Computed values

CoThGe in Cmcm, No. 63 by r²SCAN -> CIELAB lightness L* 73, CIELAB a* (+ red, − green) -1, CIELAB b* 0.00, C* 1
ThGeTe in I4/mmm, No. 139, conduction electrons by r2SCAN+SOC (remark: The undoped crystal's own electrons and holes change the coefficient by 10 μV/K or more up to 10²¹ per cm³ at 300 K, up to 10²¹ at 600 K and up to 10²¹ at 900 K, and the second set's often at heavier doping and lower temperature too. Those values hang on the overlap, and on giving electrons and holes the same relaxation time. r2SCAN can close a real gap. HSE06 gives these bands no gap) -> maximum S²σ/τ at 300 K 44 ×10¹⁰ W/(m K² s)
MnP-type PtGe in Pnma by r²SCAN -> shear modulus 63 GPa, Young's modulus E 167 GPa
ordered NaSn0.5Ge0.5O2 in Pmn21, No. 31 by r²SCAN -> energy separation between the two highest valence bands 0.00 eV
tin(100) on yttrium disilicate (110) (thortveitite structure) by r2SCAN+rVV10 (remark: this method failed a lab check: a work of adhesion's change between two substrates) -> separation work 0.53 J/m², work of adhesion (capped at twice the metal surface energy) 0.53 J/m², contact angle θ 96 degrees
WLi2Br6 in R-3, No. 148 by r2SCAN+U+rVV10 -> valence band effective density of states Nv at 300 K 1.8e+20 cm^-3, energy offset ΔE to the next same-spin valence band 0.30 eV, absolute energy difference between the majority- and minority-spin VBMs 0.57 eV
CrInSe3 in Pnma, No. 62 by r2SCAN+rVV10 -> principal component of the electric field gradient at the indium site -2.13 ×10²¹ V/m², ηQ(In) 0.13, In quadrupolar coupling magnitude 39.7 MHz, highest In NQR frequency 6.61 MHz, principal component of the electric field gradient at the chromium site 0.67 ×10²¹ V/m², ηQ(Cr) 0.32
TiSi3C4 in Amm2, No. 38 by GGA-PBEsol -> softest optical mode frequency at q = 0 (negative if unstable) 184.7 cm^-1, direction-averaged optical dielectric constant 10.38, average lattice thermal conductivity at 300 K 123.1 W/(m K), directionally averaged lattice thermal conductivity at 300 K without isotope scattering 136.5 W/(m K), orientationally averaged refractive index in the long-wavelength limit 3.222
CuAg3Br4 in P-43m by DFT-LDA (remark: doubtful: the pseudopotential, basis or grid may have caused an error) -> calculated band gap Eg 0.76 eV
C9H13FN6O3 in P-1, No. 2 by r2SCAN+rVV10 -> single-crystal elastic constant C11 29.9 GPa, single-crystal elastic constant C12 17.6 GPa, single-crystal elastic constant C13 9.4 GPa, single-crystal elastic constant C22 22.9 GPa, single-crystal elastic constant C23 18.1 GPa, single-crystal elastic constant C33 47.9 GPa
SnNd3N in Pm-3m, No. 221 by GGA-PBEsol -> density of states within about 0.2 eV of the Fermi energy 5.254 states/eV per atom, spin polarization near EF 97.49 %, largest local magnetic moment (spin contribution) 3.156 Bohr magnetons
CdZn3O4 in P3m1 by r²SCAN -> single-crystal elastic constant C11 175 GPa, single-crystal elastic constant C12 109 GPa, single-crystal elastic constant C13 106 GPa, single-crystal elastic constant C33 220 GPa, single-crystal elastic constant C44 22.7 GPa, single-crystal elastic constant C14 -1.5 GPa
Rb2CuMnS4 in Fddd by r2SCAN+rVV10 -> hole effective mass along the a axis 0.37 m0, c-axis hole effective mass 1.5 m0
BaZnP2O7 (barium zinc pyrophosphate) in P-1, No. 2, N substitutional on O, site multiplicity 2, Wyckoff letter i, coordinates 0.27, 0.63, 0.09 by r2SCAN with HSE06 band edges -> zero-phonon line (ZPL) for electron capture at q = 0 4.14 eV, Franck–Condon relaxation energy on electron trapping by the 0 charge state 1.48 eV, average vibrational quantum for electron capture by a centre of charge 0 90 meV, lower-bound Huang-Rhys factor for capture of an electron by the defect with charge 0 16.5, classical NMP barrier (e⁻ capture, initial charge state 0) 1.20 eV, luminescence peak if a centre of charge 0 captures an electron radiatively 2.66 eV
CaCr2F12 in P-1 by r2SCAN+SOC -> Cr orbital moment for magnetization along [1 −0.17 −0.09] -0.007 Bohr magnetons, m_orb(Cr) for M ∥ [2 −3 3] -0.033 Bohr magnetons
Sn4Pd15Fe in P4/mmm, No. 123 by r²SCAN -> Fe 3d projected DOS at the Fermi level (states/eV per Fe atom) 0.40, Pd 4d projected DOS at the Fermi level (states/eV per Pd atom) 0.33, Sn 5s projected DOS at the Fermi level (states/eV per Sn atom) 0.084, Sn 5p projected DOS at the Fermi level (states/eV per Sn atom) 0.22
Pd3Nb2Se8 in Pbam, No. 55, at a temperature of 300 K by r²SCAN -> upper cut-off frequency enclosing 50% of the integrated spectral thermal conductivity κ(ω) for 100 nm grains 57 cm^-1, upper cut-off frequency enclosing 90% of the integrated spectral thermal conductivity κ(ω) for 100 nm grains 114 cm^-1
CoBO3 in P-1 by r2SCAN+U -> AFM–PM transition temperature TN 99 K, magnetic transition temperature (MFA) 139 K, θCW -136 K, bandwidth of the spin-wave dispersion 21 meV, maximum spin-wave velocity 11 km/s, slowest spin-wave velocity vsw 3.8 km/s
ordered Ta2Ga0.5Al0.5 in P4/mcc, No. 124 by r²SCAN -> principal component of the electric field gradient at the tantalum site -10.1 ×10²¹ V/m², ηQ(Ta) 0.56, Ta quadrupolar coupling magnitude 777 MHz, highest Ta NQR frequency 161 MHz, principal component of the electric field gradient at the gallium site 6.74 ×10²¹ V/m², ηQ(Ga) 0.00
ZrNiO3 in R-3, No. 148 by r2SCAN+rVV10 -> largest local magnetic moment (spin contribution) 1.685 Bohr magnetons
ZrAgRb2OF5 in I4mm, No. 107, fixed Rb2NaZrOF5 cell by r2SCAN+D3(BJ)-ATM (remark: without LO-TO splitting) -> maximum zone-center phonon frequency (no LO-TO splitting) 798 cm^-1
rock-salt LiCl in Fm-3m by GGA-PBEsol -> volume per atom 16.2 A^3/atom [measured: volume = 17.00 Å³/atom (diffraction)]
TiPdSr2O6 in Fm-3m, No. 225 by r²SCAN -> non-SOC r2SCAN band gap 1.10 eV
Ti5TaC3 in C2/m by r²SCAN -> volume per atom 13.3 A^3/atom
bulk Janus 3R-molybdenum sulfide selenide, Se-site vacancy, in the growth environment that most promotes this defect by r2SCAN+rVV10 with HSE06 band edges -> defect formation energy at mid-gap 1.53 eV
ZnGa2SiAs4 in I-42m, electrons by r2SCAN+SOC -> maximum S²σ/τ at 300 K 17 ×10¹⁰ W/(m K² s), maximum S²σ/τ at 600 K 56 ×10¹⁰ W/(m K² s), maximum S²σ/τ at 900 K 100 ×10¹⁰ W/(m K² s)
ordered Cs0.5K0.5H in R3m, No. 160 by GGA-PBEsol -> softest optical mode frequency at q = 0 (negative if unstable) 57.67 cm^-1, direction-averaged optical dielectric constant 3.176, orientationally averaged refractive index in the long-wavelength limit 1.782, birefringence (ne − no) 0.034
aluminum(100) deposited on SrN2O6(100) by r2SCAN+rVV10 -> minimum distance across the interface d_min 1.69 Å, interface dipole potential -1.21 eV
ordered CuGa0.5Al0.5Te2 in I-4, No. 82, at a temperature of 300 K by r2SCAN+rVV10 -> single-grain lattice thermal conductivity κl (a axis, 100 nm grain) 4.9 W/(m K), intragrain lattice thermal conductivity along b for a grain size of 100 nm 4.9 W/(m K), c-axis lattice thermal conductivity of a single 100 nm grain 4.2 W/(m K)
3R-MoTe2 in R3m by r2SCAN+rVV10 and r2SCAN -> max. longitudinal piezo coefficient e 0.62 C/m2, piezoelectric coefficient d33 maximized over crystal orientation 6.5 pC/N, maximum piezoelectric strain constant in shear 13.1 pC/N, unsigned hydrostatic piezo coefficient dh 2.7 pC/N, longitudinal piezoelectric g constant maximised over direction 41.3 mV m/N, maximum k_t² 1.7 %
CuNiPdY3Si3 in P-6, No. 174 by SevenNet-0 (machine-learned potential) -> softest optical mode frequency at q = 0 (negative if unstable) 66.00 cm^-1
Al2Ca3As4 in C2/c, No. 15 by r²SCAN -> As a-axis RMS displacement at 298 K 0.088 Å, rms displacement u_rms of As along [010] at T = 298 K 0.082 Å, 298 K rms displacement ⟨u_c²⟩^(1/2) of arsenic atoms 0.103 Å